DFT results

| Formula | Space group | observed | Functional | Result |
|---|---|---|---|---|
| cadmium tetraphosphide (CdP4) | P2$_{1}$/c, No. 14 | - | r2SCAN, harmonic | r2SCAN vibrational entropy at 298 K 140.0 J/(mol K); min. cell-doubling phonon freq. (r2SCAN, imaginary as negative) 30 1/cm; r2SCAN wavenumber of the highest optical mode at Γ excluding the non-analytical term 479 1/cm; ⟨ω$_{ph}$⟩ (r2SCAN) 253 1/cm; vibrational zero-point energy at the r²SCAN level 47.0 meV atom⁻¹; largest-magnitude imaginary frequency in the r2SCAN phonon spectrum (shown as negative, 0 if none) 0 1/cm |
| CsP$_{2}$PtRb | Cmcm, No. 63 | - | r2SCAN+rVV10, harmonic | r2SCAN vibrational entropy at 298 K 213.5 J/(mol K); min. cell-doubling phonon freq. (r2SCAN, imaginary as negative) 30 1/cm; r2SCAN wavenumber of the highest optical mode at Γ excluding the non-analytical term 507 1/cm; ⟨ω$_{ph}$⟩ (r2SCAN) 146 1/cm; vibrational zero-point energy at the r²SCAN level 27.2 meV atom⁻¹; ratio of the frequencies just above and just below the lowest phonon gap in r2SCAN (1 for a gapless spectrum) 1.44 |
| antifluorite lithium oxide (Li2O) | - | standard entropy = 37.6 J/(mol K) (cubic, 298.15 K), highest zone-centre phonon = 520 cm⁻¹ (antifluorite, powder, Raman spectroscopy) | r2SCAN, harmonic | r2SCAN vibrational entropy at 298 K 35.7 J/(mol K); min. cell-doubling phonon freq. (r2SCAN, imaginary as negative) 247 1/cm; r2SCAN wavenumber of the highest optical mode at Γ excluding the non-analytical term 546 1/cm; ⟨ω$_{ph}$⟩ (r2SCAN) 445 1/cm; vibrational zero-point energy at the r²SCAN level 82.8 meV atom⁻¹; largest-magnitude imaginary frequency in the r2SCAN phonon spectrum (shown as negative, 0 if none) 0 1/cm |
| LaLi$_{3}$Sb$_{2}$ | P$\bar{3}$m1, No. 164 | - | r2SCAN, harmonic | r2SCAN vibrational entropy at 298 K 195.0 J/(mol K); min. cell-doubling phonon freq. (r2SCAN, imaginary as negative) 42 1/cm; r2SCAN wavenumber of the highest optical mode at Γ excluding the non-analytical term 368 1/cm; ⟨ω$_{ph}$⟩ (r2SCAN) 193 1/cm; vibrational zero-point energy at the r²SCAN level 36.0 meV atom⁻¹; largest-magnitude imaginary frequency in the r2SCAN phonon spectrum (shown as negative, 0 if none) 0 1/cm |
| O$_{15}$Te$_{3}$W$_{2}$ | C2/c, No. 15 | - | r2SCAN, harmonic | r2SCAN vibrational entropy at 298 K 338 J/(mol K); min. cell-doubling phonon freq. (r2SCAN, imaginary as negative) 26 1/cm; r2SCAN wavenumber of the highest optical mode at Γ excluding the non-analytical term 1061 1/cm; ⟨ω$_{ph}$⟩ (r2SCAN) 409 1/cm; vibrational zero-point energy at the r²SCAN level 76.1 meV atom⁻¹; largest-magnitude imaginary frequency in the r2SCAN phonon spectrum (shown as negative, 0 if none) 0 1/cm |
| LiScTeSe | P3m1 | - | r2SCAN+rVV10, harmonic | r2SCAN vibrational entropy at 298 K 136.0 J/(mol K); min. cell-doubling phonon freq. (r2SCAN, imaginary as negative) 12 1/cm; r2SCAN wavenumber of the highest optical mode at Γ excluding the non-analytical term 378 1/cm; ⟨ω$_{ph}$⟩ (r2SCAN) 176 1/cm; vibrational zero-point energy at the r²SCAN level 32.8 meV atom⁻¹; ω$_{upper}$/ω$_{lower}$ of the lowest phonon gap (r2SCAN+vdW, 1 for no gap) 1.18 |
| double perovskite Cl$_{6}$Cs$_{2}$LiLu | - | - | r2SCAN+rVV10, harmonic | r2SCAN vibrational entropy at 298 K 406 J/(mol K); min. cell-doubling phonon freq. (r2SCAN, imaginary as negative) 38 1/cm; r2SCAN wavenumber of the highest optical mode at Γ excluding the non-analytical term 293 1/cm; ⟨ω$_{ph}$⟩ (r2SCAN) 134 1/cm; vibrational zero-point energy at the r²SCAN level 25.0 meV atom⁻¹; ω$_{upper}$/ω$_{lower}$ of the lowest phonon gap (r2SCAN+vdW, 1 for no gap) 1.33 |